Simulation summary

When VGeP (space group I4mm) is calculated with GW (G0W0@PBEsol), the DOS near EF (about ±0.2 eV) is 0.499 states/eV per atom and the mean Fermi velocity ⟨vF⟩ is 4.074 10⁵ m/s.
When KNaGeO3 (space group Pna21) is calculated with r2SCAN, the Ps is 40.1 μC cm⁻², the upper bound on the polarization switching barrier is 48.3 meV atom⁻¹, the polar double-well depth (upper bound) is 48.3 meV atom⁻¹, the intrinsic coercive field Ec (upper bound) is 24.3 MV/cm and the total-energy difference E(nonpolar reference) − E(polar) is 48.3 meV atom⁻¹.
When La substituting for Zr in ZrS3 (space group P21/m) (1 in 8) is calculated with r2SCAN+D3(BJ), the unit-cell edge length a is 5.167 Å, the lattice parameter b is 3.700 Å, the lattice parameter c is 9.123 Å, the average distance from the impurity site to the 8 nearest atoms is 2.905 Å and the lattice volume change on a per-atom basis is 3.916 %.
We ran HSE06 on F5TlU (space group P2_1/c) and found that its theoretical direct band gap is 3.41 eV.
When CaIrO6Pd (space group P-31c) is calculated with r2SCAN, the rms atomic displacement of calcium per Cartesian direction at 298 K is 0.085 Å, the rms atomic displacement of palladium per Cartesian direction at 298 K is 0.065 Å, the rms atomic displacement of iridium per Cartesian direction at 298 K is 0.065 Å and the rms atomic displacement of oxygen per Cartesian direction at 298 K is 0.088 Å.
When a Be2Fe/4H-SiC(0001) Schottky junction is calculated with r2SCAN with HSE06 band edges (remark: this method failed its lab check), the n-type Schottky barrier height is 1.40 eV and the p-type Schottky barrier height is 1.74 eV.
When CsF6PdTl (space group Imma) is calculated with r2SCAN, the NN Pd–F separation is 1.95 Å, the NN Tl–F separation is 2.28 Å and the NN Cs–F separation is 3.11 Å.
We ran r2SCAN+D4 on pyrochlore La2O7Zr2 and found that its effective isotropic shear modulus μ is 90.5 GPa, its polycrystalline elastic modulus E is 231 GPa, its effective isotropic Poisson ratio is 0.276, its elastic constant C11 is 284 GPa, its elastic constant C12 is 115 GPa and its elastic constant C13 is 115 GPa. Experiment gives La2O7Zr2 (Fd-3m) a shear modulus of 94.2 GPa (pyrochlore, ceramic, 298 K, fully dense value, ultrasonic pulse-echo), a Young's modulus of 236.2 GPa (polycrystal, 95.5% dense, pulse-echo) and a Poisson's ratio of 0.28.
When Rh3Sn (space group I4/mmm) (-2% biaxial strain in the (100) plane) is calculated with PBEsol, the lowest q = 0 optical phonon frequency ν_opt (minus sign if imaginary) is 145.0 cm⁻¹.
When a two-dimensional structure of Br6MgSc2 (space group C2/m) (1 layer) is calculated with HSE06+D3(BJ) (remark: doubtful: it includes the strain energy of another functional's geometry), the formation energy per atom is -1.77 eV/atom.
We ran r2SCAN on NbO6Sr3 (space group P2_1/c) and found that its mean Bader basin volume V_Bader of Sr is 16.8 Å^3, its mean Bader basin volume V_Bader of Nb is 8.9 Å^3 and its mean Bader basin volume V_Bader of O is 15.5 Å^3.
When Ba2InSe5Y (space group Cmc2_1) is calculated with r2SCAN+rVV10, the rms displacement u_rms of Ba along [100] at T = 298 K is 0.096 Å, the root-mean-square displacement of barium atoms along b at 298 K is 0.113 Å, the square root of the c-axis mean-square displacement (MSD) of Ba at 298 K is 0.113 Å, the rms displacement u_rms of Y along [100] at T = 298 K is 0.091 Å, the root-mean-square displacement of yttrium atoms along b at 298 K is 0.102 Å and the square root of the c-axis mean-square displacement (MSD) of Y at 298 K is 0.101 Å.
We ran r2SCAN on F6Ni2Rb (space group Fd-3m) and found that its net magnetization is 0.33 μ_B/atom.
We ran r2SCAN on Pd9ScZn2 (space group P4/mmm) and found that its average net Bader charge per Sc atom is 1.67 e, its average net Bader charge per Pd atom is -0.31 e and its average net Bader charge per Zn atom is 0.56 e.
When RuSi2Ta2 (space group P4/mbm) is calculated with r2SCAN, the NN Ru–Si separation is 2.35 Å and the NN Ta–Si separation is 2.67 Å.
We ran r2SCAN on Hf2N2Se (space group P6_3/mmc) and found that its bulk modulus divided by modulus of rigidity is 2.17, its longitudinal sound velocity vL is 5.14 km/s, its speed of sound (transverse waves) is 2.75 km/s, its Debye velocity is 3.07 km/s, its ΘD is 371 K and its κph,min is 0.98 W/(m·K).
We ran r2SCAN on InY2Zn6 (space group P-3m1) and found that its ε2^inter(3 eV) is 14 and its ε2^inter(5 eV) is 6.7.
We ran HSEsol on neutral antisite copper on the germanium sublattice (site 3 of 3) in AuCa2Cu3Ge4 (space group P-4m2) (30-atom cell) and found that its DOS near EF (about ±0.4 eV) is 0.327 states/eV per atom.
When the (100) face of AlBO3 (space group C2/c) is calculated with r2SCAN, the surface formation energy is 0.91 J m-2.
We ran r2SCAN on LiP2PdSr (space group I-4m2) and found that its DOS at the Fermi level is 0.23 per eV per atom.
We ran HSE06 with spin–orbit coupling on the junction between Mg0.1875Cd0.125Zn0.6875O and ZnO, strained to ZnO (10−10) and found that its conduction band offset ΔEc (positive if lower in Mg0.1875Cd0.125Zn0.6875O) is 0.079 eV, its theoretical Eg(Mg0.1875Cd0.125Zn0.6875O) is 2.528 eV and its theoretical Eg(ZnO) is 2.471 eV.
We ran r2SCAN+rVV10 on Mo2TeSeS2 (space group P3m1) and found that its interband absorption edge is 0.98 eV, its solar absorptance of an opaque sample is 60 %, its daylight transmittance of a 10 nm film is 29 %, its width of the hyperbolic frequency range is 0.00 eV and its interband ε2 averaged over 800–2500 nm is 1.9.
When Zn2Sn2Sb3As (space group C2) is calculated with r2SCAN+rVV10, the electron effective mass is 0.03 m_e.
We ran r2SCAN on LiCa2IO6 (space group P21/c) and found that its hole effective mass along the b axis is 9.8 m_e, its hole effective mass at 2° from the a axis is 11 m_e and its hole effective mass mh* at 2° from the (001) normal is 14 m_e.